We ran r²SCAN+rVV10 on F4 O2 Rh1 (P-1) and found that its volume is 14 Å³/atom.
We ran optB88-vdW on B1 HfN and found that its elastic constant C33 is 602 GPa, its elastic constant C44 is 113 GPa and its elastic constant C66 is 113 GPa. When HfN (Fm-3m) is measured, the C44 is 150 GPa (295 K, neutron scattering).
When Li2 Mn1 Na1 O4 (Pmn21) is calculated with r²SCAN+U, the hole mass (along c) is 4.7 m_e, the hole mass (along b) is 8.4 m_e and the hole mass (along a) is 13 m_e.
We ran r²SCAN+rVV10 on K2MgNp2S6 (C2/m) and found that its energy above hull is 30 meV/atom, its cohesive energy is 4.66 eV/atom, its density is 4.28 g/cm³ and its formation energy with spin-orbit coupling is -1.728 eV/atom.
When Hf2RuIr (Cmcm) is calculated with r²SCAN, the mean interband ε2 from 800 to 2500 nm is 34.
When Au1 P1 Pt5 (P4/mmm) is calculated with PET-OMat-S (machine-learned potential), the bulk modulus is 205 GPa.
When Cl4 K1 Na1 Sr1 (Imma) is calculated with HSE06, the computed band gap is 6.2 eV.
When Cd1 H6 Ir1 Na1 (F-43m) (at 5 GPa) is calculated with r²SCAN, the lowest optical phonon at the zone centre (negative if imaginary) is 91.19 cm⁻¹.
We ran r²SCAN on Ag3 F6 Ge1 I2 (C2/m) and found that its field gradient Vzz (Ge) is 1.04 ×10²¹ V/m², its field gradient's asymmetry (Ge) is 0.12, its quadrupole coupling size (Ge) is 4.92 MHz, its highest NQR line (Ge) is 0.818 MHz, its field gradient Vzz (I) is -30.5 ×10²¹ V/m² and its field gradient's asymmetry (I) is 0.16.
When the point defect Ga_Ti in O9 P2 Ti2 (P-1) (on the 2i (0.14, 0.38, 0.31) site) is calculated with r²SCAN with HSE06 band edges (remark: further charges may be stable), the emission width at 300 K (electron capture at charge 0) is 0.85 eV.
When As1 Ba1 Ca1 F1 (P4/nmm) is calculated with BEEF-vdW, the lowest optical phonon at the zone centre (negative if imaginary) is 31.79 cm⁻¹.
We ran r²SCAN on ordered Hg0.5Cd0.25Zn0.25S (I-42m) (remark: signs depend on the cell's orientation) and found that its Pockels coefficient (r41) is 10.6 pm/V and its Pockels coefficient (r63) is 6.35 pm/V.